First-principles data

Task: estimate the HSE06 result for trigonal BaZrP₂O₈ (P3̄m1).
Answer: volume 15.3 Å³ per atom

Q: What does r2SCAN+rVV10 give for InBrCl2 (Fddd)?
A: The volume is 27.9 Å³ per atom.

Q: What does r2SCAN+rVV10 give for NaLiSrS2 (P3m1)?
A: The volume is 22.6 Å³ per atom.

Q: What does rigid-ion Morse (force field) give for Ni2GeO4 (Fd-3m) (-1% biaxial strain in the (001) plane)?
A: The volume is 10.0 Å³ per atom.

Task: estimate the r²SCAN result for rhombohedral Sr₃As₂O₆ (R3̄c).
Answer: volume 16.0 Å³ per atom

Task: estimate the PBEsol result for tetragonal Cs₃TaO₄ (I4̄2m).
Answer: volume 26.9 Å³ per atom

Task: estimate the HSE06 result for cubic Mg₃GaN (Pm3̄m).
Answer: volume 15.6 Å³ per atom

Q: What does r2SCAN+rVV10 give for monoclinic FeTa₂S₆ (Cm)?
A: The volume is 18.4 Å³ per atom.

Q: What does r²SCAN give for tetragonal ScHfIn₆ (P4/mmm)?
A: The volume is 22.4 Å³ per atom.

Q: What does SCAN+rVV10 give for tetragonal ordered TlCd₀.₅Zn₀.₅F₃ (P4/mmm) (under 4 GPa pressure)?
A: The volume is 14.7 Å³ per atom.

Task: estimate the PET-OMat-S+D3(BJ) (machine-learned potential) result for monoclinic Zn₆Te₅S (Cm).
Answer: volume 26.0 Å³ per atom

When Sr2CuF6 (Cmce) is measured, the volume is 14.88 Å³/atom (diffraction).
Q: What does r2SCAN+U+rVV10 give for orthorhombic Sr₂CuF₆ (Cmce)?
A: The volume is 14.7 Å³ per atom.

Task: estimate the HSE06+D3(BJ) result for trigonal HfZrTiSe₆ (P3m1).
Answer: volume 22.6 Å³ per atom

Q: What does r²SCAN give for monoclinic SrCa₄Ag₂ (P2₁/m)?
A: The volume is 34.5 Å³ per atom.

Q: What does r²SCAN give for monoclinic Fe₄Ni₁₅Ge (Cm)?
A: The volume is 10.9 Å³ per atom.

Q: What does r²SCAN give for AuVSe2 (R-3m) (at 15 GPa)?
A: The volume is 17.0 Å³ per atom.